r2SCAN with HSE06 band edges gives a N substitutional on O in Y4Si2O7S3 in I4_1/amd (Wyckoff position 8e (0, 0.25, 0.15), at the chemical potential limit most favorable to the defect) (remark: further charges may be stable) a formation energy in the 0 charge state with the Fermi level at the valence band maximum of 1.26 eV and a formation energy in the -1 charge state with the Fermi level at the valence band maximum of 2.17 eV.
DFT-r2SCAN gives the lanthanum tin oxide LaSnO in P4/nmm a lattice parameter a of 4.082 angstrom and a cell length c of 8.445 angstrom.
DFT-r2SCAN gives the Rh-Ag-Zn compound RhAgZn2 in P4/mmm a ħω_p of 4.92 eV, a root-mean-square Fermi velocity of 8.20 ×10⁵ m/s, an interconnect figure of merit ρλ of 17.3 ×10⁻¹⁶ Ω m², a lowest plasma frequency ω_p of 4.57 eV, a Drude plasma energy (maximum over directions) of 5.54 eV and a resistivity–mean free path product along the best axis of 13.4 ×10⁻¹⁶ Ω m².
r2SCAN+rVV10 gives C4H6HgN8 in I4_1/a an atomic volume of 10.7 Å³ per atom. Experimentally, it has a volume of 11.12 Å³/atom (298 K, diffraction).
DFT-r2SCAN predicts that V4GeC2 in Cmcm has a reflectance at a wavelength of 450 nm of 46 %, a reflectance at a wavelength of 550 nm of 51 %, a reflectance at a wavelength of 633 nm of 55 % and a reflectance at a wavelength of 650 nm of 57 %.
DFT-PBEsol predicts that a Ga substitutional on Hg in Ba-Hg compound BaHg2 in Imma (site fraction 1/16) has a substitutional energy of 0.20 eV.
DFT-HSE06 gives ZrGe in P213 a calculated band gap E_g of 0.00 eV. As measured, ZrGe (Pnma) has a band gap of 0 eV (metallic, no gap).
r2SCAN on a learned potential's paths gives Mg vacancy (Va_Mg) diffusion in pentamagnesium digallide in Ibam (path: the easiest) a diffusion energy barrier of 0.47 eV.